Experimental results

Researchers measured SnSb (Fm-3m, 8 atoms per cell, diffraction) and found that its unit cell volume is 230.3 Å³.

Researchers measured NdSi2Rh2 (I4/mmm, 10 atoms per cell, diffraction) and found that its unit cell volume is 167.4 Å³.

Researchers measured Sc2VB2Ir5 (P4/mbm, Z = 2, diffraction) and found that its unit cell volume is 268.9 Å³.

When C9H5ClN2O2 (P-1, Z = 2, 293 K, diffraction) is measured, the unit cell volume is 413.5 Å³.

When Ta2FeO6 (P42/mnm, Z = 2, diffraction) is measured, the unit cell volume is 207.3 Å³.

When Be2Cu (Cu2Mg type (C15), Fd-3m, 24 atoms per cell) is measured, the unit cell volume is 210.6 Å³.

Researchers measured SrNiSn3 (I4mm, 10 atoms per cell, diffraction) and found that its unit cell volume is 244.4 Å³.

Researchers measured CsFe2S3 (Cmcm, Z = 4, diffraction) and found that its unit cell volume is 604.4 Å³.